Formula & Symmetry & System & Functional & Remark & Result & experiment \\
\hline
γ-K$_{2}$CO$_{3}$(011) slab & - & - & r2SCAN+rVV10 & perhaps lowered by a distortion & surface formation energy 0.46 J m⁻² & - \\
Pu$_{2}$CaK$_{3}$O$_{9}$ & No. 164 & - & DFT (r2SCAN) & - & hull distance 24 meV/atom; cohesive energy of the solid 4.99 eV atom⁻¹; crystal density 5.67 g/cm3; ΔE$_{f}$ with SOC -2.622 eV atom⁻¹ & - \\
Ni$_{2}$La$_{3}$Ge$_{4}$ & No. 12 & - & DFT (r2SCAN) & - & shear modulus 45.7 GPa; elastic modulus (E) 116 GPa; Poisson's ratio σ 0.27; crystal density 6.90 g/cm3; bulk modulus B 84.7 GPa; universal anisotropy index A^U 0.12 & - \\
Li$_{6}$Si$_{2}$O$_{7}$ & No. 148 & - & DFT (r2SCAN) & - & V/N 12.3 Å³/atom & Li6Si2O7 (P-421m): volume = 9.68 Å³/atom (diffraction) \\
thortveitite-type In2Ge2O7 & C2/m & electrons & r2SCAN with spin–orbit coupling & - & Seebeck coefficient at 600 K and a carrier concentration of 1e+18 cm⁻³ -415 μV K⁻¹; Seebeck coefficient at 600 K and a carrier concentration of 1e+19 cm⁻³ -224 μV K⁻¹; Seebeck coefficient at 600 K and a carrier concentration of 1e+20 cm⁻³ -76 μV K⁻¹ & - \\
AlCuLaSi$_{2}$ & No. 107 & - & PET-OMat-S (machine-learned potential) & - & frequency of the lowest Γ-point optical mode (negative values denote imaginary frequencies) 97.71 cm-1 & - \\
fcc La & No. 225 & - & isotropic Eliashberg theory in PBEsol & relaxed again to a volume 9% smaller than its try's & superconducting transition temperature from isotropic Eliashberg theory 14.2 K & superconducting temperature = 6.3 K (fcc (β)) \\
ZnPd$_{4}$La$_{2}$As$_{3}$ & No. 115 & - & DFT (r2SCAN) & - & ΔE$_{f}$ -0.98 eV atom⁻¹ & - \\